Simulation summary

layered antiperovskite Na4OI2
functional: HSE
calculated E_gap: 3.6 eV

Cs2NaP [P63/mmc]
functional: GW (G0W0@r2SCAN)
calculated E_gap: 1.2 eV

HfSSe [P-3m1], atomically thin sheet, layer count 3
functional: LDA (VWN)
calculated E_gap: 0.5 eV

RbClF2 [I4/mcm]
functional: HSE
calculated E_gap: 5.2 eV

zinc blende silicon carbide, [110] axis strained uniaxially by -1%
functional: GW (G0W0@PBE)
calculated E_gap: 2.1 eV
measured: unstrained SiC (3C, F-43m): band gap = 2.4 eV (300 K)

Rb2PtI2Cl4 [I4/mmm]
functional: DD-r2SCANH with spin-orbit coupling
calculated E_gap: 1.9 eV

HgSeSO7 [P21]
functional: HSE06+D3
calculated E_gap: 3.9 eV

B3N2As [I-4m2]
functional: GLLB-SC
calculated E_gap: 1.3 eV

AgBiOBr2 [P4/nmm]
functional: r2SCAN+rVV10
calculated E_gap: 0.5 eV

Cd2HgS2Te [P3m1], (11-20) surface, 4.3 Å film
functional: r²SCAN
calculated E_gap: 2.2 eV

magnesium oxide (MgO) [Fm-3m], (111) biaxial strain, ε = -1.2%
functional: HSE
calculated E_gap: 6.6 eV
measured: unstrained MgO (magnesia, Fm-3m): band gap = 7.8 eV

antimony sulfobromide (SbSBr) [Pmc21]
functional: r2SCAN+D4
calculated E_gap: 1.8 eV
measured: SbSBr (Pnma): optical gap = 2.2 eV (approximate, light absorption)

ordered Ge0.5Si0.5O2 [Pmn21], (1 0 0) face, film thickness 6.9 Å
functional: PBE0@PBE
calculated E_gap: 3.9 eV

CBTS (BaCu2SnS4) [P3121]
functional: DD-r2SCANH with spin-orbit coupling
calculated E_gap: 1.6 eV
measured: band gap = 1.96 eV (powder)

YNi7Al4 [P4/mmm]
functional: r²SCAN
calculated E_gap: 0.0 eV

SrZrV2O8 [I-4]
functional: r²SCAN
calculated E_gap: 2.5 eV